Simulation summary

rhombohedral Al$_{3}$PdTi$_{2}$ [R-3m]; HSE12s; mean atomic volume 15.7 Å^3/atom
monoclinic Ru$_{2}$P$_{2}$S [P2$_{1}$]; r2SCAN+rVV10; mean atomic volume 14.4 Å^3/atom
Pb3ZnSTe3 [Amm2]; HSE03; mean atomic volume 32.5 Å^3/atom
tetragonal AlAu$_{2}$Ti [P4/mmm]; PET-OMat-S (machine-learned potential); mean atomic volume 16.8 Å^3/atom
tetragonal PrPoCl [P4/nmm]; r2SCAN+rVV10; mean atomic volume 28.8 Å^3/atom
orthorhombic ordered Mg$_{0.5}$Cd$_{0.5}$Te [Pmn2$_{1}$]; r2SCAN+rVV10; mean atomic volume 34.0 Å^3/atom
triclinic C$_{10}$H$_{6}$Cl$_{3}$NO$_{2}$S [P-1]; r2SCAN+rVV10; mean atomic volume 12.2 Å^3/atom; vs measured: volume = 13.10 Å³/atom (299 K, diffraction)
rhombohedral Ir$_{9}$Y$_{2}$La [R-3m]; r2SCAN; mean atomic volume 17.8 Å^3/atom